First-principles data

r2SCAN meta-GGA gives La5MgAl4 [P4/mmm] a cell volume per atom of 28.5 A^3/atom.

r2SCAN+rVV10 predicts that Hf6Ge7Se7 [P4/nmm, No. 129] has a cell volume per atom of 19.0 A^3/atom.

r2SCAN with HSE06 band edges predicts that a carbon-for-nitrogen substitution (C_N) in NaPO3NH3 [P63, No. 173] (in equilibrium with the competing phases the host would decompose into) has a formation energy (charge 0, Fermi level at VBM) of 2.72 eV and a formation energy (charge -1, Fermi level at VBM) of 4.99 eV.

r2SCAN+rVV10 predicts that C7H6BNO3 [P21/c, No. 14] has a carbon 2p occupation number per atom of 2.8, a normalized first moment of the occupied C 2p projected density of states about the VBM of -4.34 eV, a hydrogen 1s occupation number per atom of 0.6, a normalized first moment of the occupied H 1s projected density of states about the VBM of -5.85 eV, a boron 2p occupation number per atom of 1.3 and a normalized first moment of the occupied B 2p projected density of states about the VBM of -4.96 eV.

r2SCAN meta-GGA gives V12Sn3P [Pmmm] a (ρλ)_max (worst transport axis) of 32.0 ×10⁻¹⁶ Ω m².

PBEsol+SOC predicts that GeSbTe3 [R3m, No. 160] has a superconducting gap Δ of 0.17 meV, a superconducting gap spread of 42 %, a London penetration depth λL of 52 nm, a coherence length in the superconducting state of 530 nm, an electronic heat capacity coefficient renormalised by electron-phonon coupling of 9.9 mJ/(K² mol of formula units) and a total density of states at EF (spin up + spin down) of 0.53 per eV per atom.

HSE06 hybrid DFT predicts that the (100) face of La2(HPO3)3·H2O [C2/c, No. 15] (HO termination above H, from the bulk band edges) has a surface electron affinity of 1.35 eV.

r2SCANh gives bytízite (Cu3SbSe3) a theoretical bandgap energy of 1.35 eV. As measured, it has an optical gap of 0.95 eV (roughly, from a Tauc plot for an indirect gap, at room temperature, by optical absorption, on a powder).